Ca has an electron affinity of 2.4 kJ/mol. What is the electron affinity of Eu? It is 11 kJ/mol. The measured electron affinity of Si is 134 kJ/mol. Be has no positive electron affinity: its atomic anion is unbound. The element O has an electron affinity of 141 kJ/mol. The electron affinity of Yb is not positive, as its atom forms no stable anion. Kr has no positive electron affinity: its atomic anion is unbound. The element Mo has an electron affinity of 72 kJ/mol. The electron affinity of Lu is 23 kJ/mol. For Ti, the electron affinity is 7.3 kJ/mol.